Computed values

formula, symmetry, case, theory, mean atomic volume [Å3/atom], measured
KY(C₂O₄)₂·4H₂O, No. 88, -, r2SCAN+rVV10, 10.9, -
MgCdS₂ (magnesium cadmium sulfide), No. 156, +1% isotropic strain within the (101̄0) plane, r2SCAN, 24.3, -
KLaTe₂ (potassium lanthanum telluride), No. 166, -, rev-vdW-DF2, 38.3, volume = 38.36 Å³/atom (diffraction)
TlPH₂Se₂, No. 12, -, r2SCAN+rVV10, 21.3, -
Ag₂SrGeS₄, No. 121, -, HSE06, 22.8, -
monoclinic ScOF, -, -, PBE0, 11.4, volume = 11.46 Å³/atom (diffraction)
Fe5Co2Al7, P4/mmm, -, r2SCAN, 12.2, -
TiSb₄ (titanium antimonide), No. 72, -, r2SCAN+D3(BJ), 24.7, -
Li₂Pb₃USe₆ (lithium lead uranium selenide), No. 12, -, r2SCAN+rVV10, 26.1, -
Ni5CuSb2, R-3m, R-3m order with 50% unlike pairs, MACE-MPA-0 (machine-learned potential), 13.8, -
Al₂SbAs, No. 122, -, r2SCAN+rVV10, 25.8, -
Sc₂PtGa intermetallic, No. 123, -, r2SCAN, 18.2, -
AuIn₂ intermetallic, No. 225, uniaxial strain ∥ [111]: -0.8%, HISS, 23.3, unstrained AuIn2 (Fm-3m): volume = 22.91 Å³/atom (diffraction)
Mn₅FeCo₄ intermetallic, No. 123, -, MEAM (force field), 11.5, -
WPtRu intermetallic, No. 129, -, PET-OMat-S (machine-learned potential), 15.2, -
Y2Sc2Si2N, I4/mmm, -, r2SCAN, 19.8, -
Sc₃Ir₂ intermetallic, No. 139, -, r2SCAN, 19.0, -
NbTe₃ (niobium telluride), No. 63, -, rev-vdW-DF2, 26.4, -
BiMnCl₆ (bismuth manganese chloride), No. 5, -, r2SCAN+U+rVV10, 27.0, -
AuPO₄, No. 15, -, SevenNet-0 (machine-learned potential), 15.1, -
Zr₈N₅ (zirconium nitride), No. 166, -, r2SCAN, 15.0, -
Mg2ZnO3, Cc, -, SevenNet-0 (machine-learned potential), 12.3, -
K₃Pm₂TbSe₆ (potassium promethium terbium selenide), No. 12, -, r2SCAN+rVV10, 29.6, -
Sn₂SSeTe₂, No. 156, -2% isotropic strain within the (0001) plane, optB86b-vdW, 27.3, -